AuLaS₂ (Pnnm); GGA-PBEsol; atomic volume 24.5 A^3/atom
Zn₅BeS₄Se₂ (P3m1); MACE-MPA-0+D3(BJ) (machine-learned potential); atomic volume 19.6 A^3/atom
BaCo2NbN3 (Cm); r2SCAN meta-GGA; atomic volume 14.0 A^3/atom
AuIrRh₂Mg₄ (C2/m); GGA-PBEsol; atomic volume 15.1 A^3/atom
SbTeBr (P3m1); rev-vdW-DF2; atomic volume 33.0 A^3/atom
HfAgIn2 (P4/mmm); r2SCAN meta-GGA; atomic volume 20.4 A^3/atom
CuBa₂O₂F₂ (I4/mmm); r²SCAN+U; atomic volume 16.9 A^3/atom
Al₅P₂AsBi₂ (C2); DFT-LDA; atomic volume 24.2 A^3/atom
GaNa₆F₁₂ (R3̄); r2SCAN meta-GGA; atomic volume 13.0 A^3/atom
Sr2Ti2Bi2OF2 (I4/mmm); r2SCAN meta-GGA; atomic volume 20.3 A^3/atom
YAsS (I4/mmm); r2SCAN meta-GGA; atomic volume 20.8 A^3/atom
Cd₃Se₂Te (Pmm2); r2SCAN meta-GGA; atomic volume 30.9 A^3/atom
CaHOF (Pmn2₁); r2SCAN meta-GGA; atomic volume 12.1 A^3/atom
ZrS (P4/nmm), +1% biaxial strain parallel to (001); HSE03; atomic volume 17.8 A^3/atom [lab value: unstrained ZrS (P4/nmm): volume 19.88 Å³/atom (diffraction)]
MoTaCsSe₂S₂ (Pmm2); r²SCAN+rVV10; atomic volume 24.6 A^3/atom
Cr₇Zn₂Se₃S₆ (P3̄1m); r²SCAN+U; atomic volume 17.4 A^3/atom
Hf2Ni2Sb (P4/mbm); r2SCAN meta-GGA; atomic volume 16.8 A^3/atom
Ca₀.₇₅Y₀.₂₅VO₃ (Pnma), random alloy; r²SCAN+U; atomic volume 10.9 A^3/atom
AgNaF₃ (Pm3̄m); SevenNet-0 (machine-learned potential); atomic volume 16.4 A^3/atom
KYVBr6 (P-31c); r²SCAN+U+rVV10; atomic volume 33.0 A^3/atom
IrCo₃ (I4/mmm); r2SCAN meta-GGA; atomic volume 12.0 A^3/atom
Sn₃U (Pm3̄m); r2SCAN meta-GGA (remark: not the ground state; doubtful); atomic volume 25.6 A^3/atom [lab value: volume 24.49 Å³/atom (diffraction)]
Ti₂HfZr₃Ge₂Si (Amm2); r2SCAN meta-GGA; atomic volume 18.5 A^3/atom
CuPd₄Ca₂As₃ (P4̄m2); r2SCAN meta-GGA; atomic volume 18.5 A^3/atom